Measured properties

Q: What volume of the unit cell has been measured for NiAsS (gersdorffite, P213, Z = 4)?
A: 184 Å³.

Task: give the experimental result for CoPH5CNO3F2 (C2/c, 112 atoms per cell, 100 K, diffraction).
Answer: volume of the unit cell 1110 Å³

Task: give the experimental result for Li2VGeO5 (P4/nmm, Z = 2, single crystal, 298 K, single-crystal X-ray diffraction).
Answer: volume of the unit cell 192 Å³

Task: give the experimental result for LaAlO3 (trigonal perovskite, hexagonal axes, R-3c, hexagonal axes, Z = 6).
Answer: volume of the unit cell 327 Å³

Task: give the experimental result for HgH5C6Br2N2 (P-1, Z = 2, 100 K, diffraction).
Answer: volume of the unit cell 439 Å³

Q: What volume of the unit cell has been measured for CdI2 (P3m1, Z = 9, diffraction)?
A: 958 Å³.

Q: What volume of the unit cell has been measured for Ca3PCl3 (Pm-3m, 7 atoms per cell, diffraction)?
A: 184 Å³.

Q: What volume of the unit cell has been measured for BaNpO3 (Pm-3m, Z = 1)?
A: 84 Å³.

Task: give the experimental result for SrFeAsF (tetragonal ZrCuSiAs-type, P4/nmm, 8 atoms per cell, 300 K, powder XRD).
Answer: volume of the unit cell 144 Å³

Task: give the experimental result for K2SiF6 (P63mc, Z = 2).
Answer: volume of the unit cell 255 Å³

Q: What volume of the unit cell has been measured for MgTi2O5 (alloy, Cmcm, Z = 4, single-crystal X-ray diffraction)?
A: 364 Å³.

Q: What volume of the unit cell has been measured for HfH16C6N2Cl4 (Pna21, 116 atoms per cell, 293 K, diffraction)?
A: 1340 Å³.

Task: give the experimental result for Be (hexagonal, P63/mmc, 2 atoms per cell, 298 K).
Answer: volume of the unit cell 16 Å³

Q: What volume of the unit cell has been measured for FeH7C3SN2O2 (P-1, 32 atoms per cell, 273 K, diffraction)?
A: 359 Å³.

Task: give the experimental result for Ba2NaReO6 (cubic ordered perovskite, Fm-3m, Z = 4).
Answer: volume of the unit cell 571 Å³

Task: give the experimental result for BaNi2As2O8 (rhombohedral honeycomb layered, R-3, hexagonal axes, 39 atoms per cell, hexagonal setting).
Answer: volume of the unit cell 495 Å³